Calculated properties

Q: What does optB86b-vdW give for CaB6 in Pm-3m?
A: The lattice parameter a is 4.137 Å.
Measurements on it find a = 4.144 Å (CaB6 type).

Task: estimate the revPBE result for chalcopyrite SnZnSb2.
Answer: lattice parameter a 6.442 Å and c-axis lattice parameter 12.941 Å
When SnZnSb2 (I-42d) is measured, a = 6.273, c = 12.546 Å (chalcopyrite, 298 K).

Task: estimate the rVV10 result for Co3YB2 in P6/mmm.
Answer: lattice parameter a 5.020 Å and c-axis lattice parameter 3.036 Å
Experiment gives it a = 5.02, c = 3.027 Å (polycrystal, X-ray diffraction).

Task: estimate the r2SCAN meta-GGA result for Ag2BaAs2 in I4/mmm (+1.6% uniaxial strain along [001]).
Answer: lattice parameter a 4.544 Å, c-axis lattice parameter 11.44 Å, calculated density 7.072 g/cc, ⟨d_NN⟩ 2.846 Å, d_min(Ba–first shell) 3.472 Å and longest Ba bond length in the first coordination shell 3.652 Å
Measurements on unstrained Ag2BaAs2 (I4/mmm) find a = 4.603, c = 10.867 Å (295 K, diffraction).

Task: estimate the r2SCAN meta-GGA result for AlFeSc in Amm2.
Answer: lattice parameter a 8.431 Å, b-axis lattice constant 5.201 Å and c-axis lattice parameter 8.867 Å

Q: What does r2SCAN meta-GGA give for a sheet of WMo2ReS8 (+1% uniaxial strain along a shortest lattice vector)?
A: The lattice parameter a is 3.274 Å, the b-axis lattice constant is 11.01 Å, the ⟨d_NN⟩ is 2.393 Å, the height difference Δz between the highest and lowest atoms is 3.080 Å, the d_min(S–first shell) is 2.377 Å and the longest S bond length in the first coordination shell is 2.421 Å.

Task: estimate the r2SCAN+D3(BJ) result for ZrSe3 in Cmcm (-1% biaxial strain in the (010) plane).
Answer: lattice parameter a 5.372 Å, b-axis lattice constant 19.18 Å, c-axis lattice parameter 3.722 Å, calculated density 5.683 g/cc, ⟨d_NN⟩ 2.539 Å and d_min(Zr–first shell) 2.728 Å

Q: What does HSE06+D3 give for C6H10N4O in P-1 (at 0.5 GPa)?
A: The lattice parameter a is 7.027 Å, the b-axis lattice constant is 8.045 Å, the c-axis lattice parameter is 8.331 Å, the calculated density is 1.278 g/cc, the ⟨d_NN⟩ is 1.116 Å and the d_min(N–first shell) is 1.012 Å.

Task: estimate the DFT (PBEsol) result for GaCr7 in I4/mmm (remark: doubtful).
Answer: lattice parameter a 4.036 Å, c-axis lattice parameter 11.45 Å, calculated density 7.727 g/cc and ⟨d_NN⟩ 2.438 Å

Task: estimate the HSE06 hybrid DFT result for SnPbSr2O6 in P21/c.
Answer: lattice parameter a 5.779 Å, b-axis lattice constant 5.851 Å, c-axis lattice parameter 10.03 Å, calculated density 7.152 g/cc, ⟨d_NN⟩ 2.161 Å and lattice parameter β (conventional cell) 125.1 °

Q: What does HSE06 hybrid DFT give for Hg5Mg2STe6 in Cm (remark: doubtful: two programs disagree under PBEsol)?
A: The lattice parameter a is 32.55 Å.

Task: estimate the r2SCAN meta-GGA result for La5NS4 in I4/mmm.
Answer: lattice parameter a 4.109 Å, c-axis lattice parameter 28.81 Å, calculated density 5.713 g/cc, ⟨d_NN⟩ 2.768 Å and shortest interatomic contact 2.497 Å

Task: estimate the r2SCAN meta-GGA result for BaF2 in P63/mmc (at 8 GPa).
Answer: lattice parameter a 4.316 Å, c-axis lattice parameter 5.634 Å, calculated density 6.405 g/cc, ⟨d_NN⟩ 2.600 Å, d_min(Ba–first shell) 2.492 Å and longest Ba bond length in the first coordination shell 2.492 Å
When BaF2 (phase not stated) at ambient pressure is measured, the density is 4.89 g/cm³ (cubic).

Task: estimate the r2SCAN+D3(BJ) result for SnWMoS6 in Cm (+2% uniaxial strain along [010]).
Answer: lattice parameter a 15.84 Å, b-axis lattice constant 3.358 Å, c-axis lattice parameter 7.135 Å, calculated density 5.479 g/cc, ⟨d_NN⟩ 2.435 Å and d_min(S–first shell) 2.348 Å

Task: estimate the r2SCAN meta-GGA result for IrRuMoO6 in P3m1.
Answer: lattice parameter a 3.488 Å, c-axis lattice parameter 8.326 Å, calculated density 9.187 g/cc and ⟨d_NN⟩ 2.082 Å

Q: What does HSE06 hybrid DFT give for Na2BaGeSSe3 in Cm (-1% biaxial strain in the (001) plane)?
A: The lattice parameter a is 7.989 Å, the b-axis lattice constant is 10.69 Å, the c-axis lattice parameter is 6.445 Å, the calculated density is 3.994 g/cc, the ⟨d_NN⟩ is 2.518 Å and the d_min(Se–first shell) is 2.357 Å.